Simulation summary

When rhombohedral Ra3Sb2O8 in R-3m, no. 166 is calculated with HSE06, the calculated electronic band gap is 4.3 eV.
We ran r2SCAN on trigonal Al2Cu3Pt4 in P-3m1, no. 164 and found that its calculated electronic band gap is 0.0 eV.
When Mg6PdGa3 in P21/m is calculated with r2SCAN, the calculated electronic band gap is 0.0 eV.
We ran r2SCAN+D3(BJ)-ATM on triclinic NbTaAs2P2 in P-1, no. 2 and found that its calculated electronic band gap is 0.0 eV.
When tetragonal Al2CuCoAg2Ti2 in P-4m2, no. 115 (same cell size and shape as Ti2Rh2CoCuAl2) is calculated with LDA, the calculated electronic band gap is 0.0 eV.
When hexagonal In2O3 in P6_3/mmc, no. 194 (2 GPa) is calculated with LC-ωPBE+SOC, the calculated electronic band gap is 7.7 eV. When In2O3 (cubic, Ia-3) at ambient pressure is measured, the band gap is 2.8 eV (direct).
We ran CAM-B3LYP on tetragonal Sc2Cu2Sr3O5S2 in I4/mmm, no. 139 (structure from r2SCAN relaxation) and found that its calculated electronic band gap is 6.0 eV. Experimentally, it has a band gap of 3.3 eV (polycrystal, 295 K, diffuse reflectance).
When hexagonal Dy3WO9B in P6_3, no. 173 is calculated with HSE06 (remark: 4f levels left out), the calculated electronic band gap is 4.9 eV.
We ran HSE06 on monoclinic Ti2NaI6 in C2, no. 5 and found that its calculated electronic band gap is 1.0 eV.
We ran SCAN on orthorhombic CH4N2Se in Pmc2_1, no. 26 and found that its calculated electronic band gap is 3.3 eV.
When cubic CoIrSc2 in Fm-3m, no. 225 is calculated with HSE06, the calculated electronic band gap is 0.0 eV.
When hexagonal CrSi2 is calculated with HSE06+D3, the calculated electronic band gap is 1.4 eV. When it is measured, the band gap is 0.35 eV (C40, thermal gap, resistivity and Hall effect).
We ran HSE06 on tetragonal BeCsP in P4/nmm, no. 129 and found that its calculated electronic band gap is 0.0 eV.
We ran HSE06 on orthorhombic SbPO4 in Pnma, no. 62 and found that its calculated electronic band gap is 5.1 eV.
When trigonal Tl2PtF6 in P-3m1, no. 164 (-1.5% [1-100] uniaxial strain) is calculated with BLYP, the calculated electronic band gap is 2.3 eV.
When tetragonal Ga2AgSbSe2 in I-4m2, no. 119 (same cell size and shape as AgGa2AsSe2) is calculated with HSE06, the calculated electronic band gap is 0.5 eV.